Calculated properties

GGA-PBE run on half-Heusler NiTiSi, no spin finished: volume per atom = 14.5 Å³/atom [experiment: NiTiSi (Pnma): volume = 13.19 Å³/atom (diffraction)]
a learned potential, quasi-harmonic to first order, on a structure that the potential relaxed and DFT didn't run on Cd₂NiLu (space group Cmcm, no. 63) finished: direction-averaged linear CTE at 300 K (MLIP) = 15.2 ppm/°C, mean Grüneisen constant at 300 K using a machine-learned force field = 1.84, thermal pressure coefficient at 300 K from a machine-learning potential = 3.86 MPa/K, linear thermal expansion coefficient along the a axis at 300 K from a machine-learning potential = 7.1 ppm/°C, MLIP-predicted axial thermal expansion coefficient α_b at 300 K = 17.5 ppm/°C, α_c (300 K, MLIP) = 20.9 ppm/°C
GGA-PBE run on WNbZr (space group Imma, no. 74) finished: elastic shear modulus = 58 GPa, modulus of elasticity in tension = 156 GPa
r²SCAN, from the Fermi surface run on AlMnOs₂ (space group Fm-3m, no. 225) finished: average Drude plasma frequency = 2.94 eV